Computed values

tetradymite (Bi<sub>2</sub>Te<sub>2</sub>S); r²SCAN+rVV10; vibrational entropy at 50 K 47.0 J/(mol K); vibrational entropy at 100 K 107.0 J/(mol K); vibrational entropy at 200 K 184.5 J/(mol K); vibrational entropy at 298 K 232.5 J/(mol K); vibrational entropy at 600 K 318.5 J/(mol K); vibrational entropy at 1000 K 382.0 J/(mol K)
Cd2SnGeAs4 (I-4); r²SCAN+rVV10; vibrational entropy at 50 K 50.4 J/(mol K); vibrational entropy at 100 K 121.6 J/(mol K); vibrational entropy at 200 K 232.0 J/(mol K); vibrational entropy at 298 K 304.8 J/(mol K); vibrational entropy at 600 K 440.8 J/(mol K); vibrational entropy at 1000 K 541.6 J/(mol K)
monoclinic InSe (C2/m); r²SCAN+rVV10; vibrational entropy at 50 K 14.4 J/(mol K); vibrational entropy at 100 K 35.0 J/(mol K); vibrational entropy at 200 K 64.2 J/(mol K); vibrational entropy at 298 K 83.0 J/(mol K); vibrational entropy at 600 K 117.2 J/(mol K); vibrational entropy at 1000 K 142.6 J/(mol K) [experimental value: InSe (rhombohedral, R3m): standard entropy = 81.6 J/(mol K) (298 K)]
RbCrO<sub>3</sub>Cl (rubidium chlorochromate) (P2<sub>1</sub>/c); r2SCAN; vibrational entropy at 50 K 37.2 J/(mol K); vibrational entropy at 100 K 82.8 J/(mol K); vibrational entropy at 200 K 147.0 J/(mol K); vibrational entropy at 298 K 191.4 J/(mol K); vibrational entropy at 600 K 281.4 J/(mol K); vibrational entropy at 1000 K 353.4 J/(mol K)
TlGaSe2 (I4/mcm); r²SCAN+rVV10; vibrational entropy at 50 K 42.0 J/(mol K); vibrational entropy at 100 K 85.6 J/(mol K); vibrational entropy at 200 K 144.4 J/(mol K); vibrational entropy at 298 K 182.0 J/(mol K); vibrational entropy at 600 K 250.0 J/(mol K); vibrational entropy at 1000 K 300.8 J/(mol K)
CoKCs<sub>2</sub>Cl<sub>6</sub> (Immm); r²SCAN+U+rVV10; vibrational entropy at 50 K 91 J/(mol K); vibrational entropy at 100 K 196 J/(mol K); vibrational entropy at 200 K 340 J/(mol K); vibrational entropy at 298 K 434 J/(mol K); vibrational entropy at 600 K 604 J/(mol K); vibrational entropy at 1000 K 730 J/(mol K)
CuGeO<sub>3</sub> (copper germanate) (P2<sub>1</sub>/c); r2SCAN; vibrational entropy at 50 K 4.0 J/(mol K); vibrational entropy at 100 K 19.0 J/(mol K); vibrational entropy at 200 K 55.0 J/(mol K); vibrational entropy at 298 K 87.5 J/(mol K); vibrational entropy at 600 K 160.5 J/(mol K); vibrational entropy at 1000 K 220.5 J/(mol K)
ramsdellite manganese dioxide (MnO2); r²SCAN+U; vibrational entropy at 50 K 0.9 J/(mol K); vibrational entropy at 100 K 5.4 J/(mol K); vibrational entropy at 200 K 21.3 J/(mol K); vibrational entropy at 298 K 38.7 J/(mol K); vibrational entropy at 600 K 80.7 J/(mol K); vibrational entropy at 1000 K 116.4 J/(mol K) [experimental value: MnO2 (P42/mnm): standard entropy = 53.1 J/(mol K) (298.15 K, evaluated compilation)]